Calculated properties

RbCu$_{2}$H$_{3}$Se$_{2}$O$_{10}$ [C2/m] was studied in r2SCAN+U, where its paramagnetic Curie temperature θ$_{p}$ equals 2.6 K. CoSbAsO$_{6}$ [P$\bar{3}$1c] was studied in r2SCAN+U, where its paramagnetic Curie temperature θ$_{p}$ equals -25 K. FeGaAl [I4mm] was studied in r2SCAN meta-GGA (remark: With all its spins parallel, the crystal lies 140 meV per spin above this order in r2SCAN, which is far less than in the model. So its spins don't follow the model, and none of these values can be relied on), where its paramagnetic Curie temperature θ$_{p}$ equals -1850 K. litidionite (KNaCuSi$_{4}$O$_{10}$) was studied in r2SCAN+U, where its paramagnetic Curie temperature θ$_{p}$ equals -0.72 K. In experiments on Mn3TeO6 (R-3), the Curie-Weiss temperature is -120 K. trimanganese tellurate [R$\bar{3}$] was studied in r2SCAN+U, where its paramagnetic Curie temperature θ$_{p}$ equals -79 K. Within r2SCAN+U, Gd$_{2}$Cu(SO$_{4}$)$_{2}$(TeO$_{3}$)$_{2}$ [P$\bar{1}$] is found to have a paramagnetic Curie temperature θ$_{p}$ of -0.031 K. C$_{14}$H$_{32}$B$_{2}$MnO$_{18}$ [P$\bar{1}$] was studied in r2SCAN+rVV10, where its paramagnetic Curie temperature θ$_{p}$ equals 0.11 K. Gd$_{2}$Ti$_{2}$O$_{5}$Te$_{2}$ [I4/mmm] was studied in r2SCAN meta-GGA, where its paramagnetic Curie temperature θ$_{p}$ equals -16 K. K$_{2}$PaOsO$_{6}$ [Fm$\bar{3}$m] was studied in r2SCAN meta-GGA, where its paramagnetic Curie temperature θ$_{p}$ equals -511 K.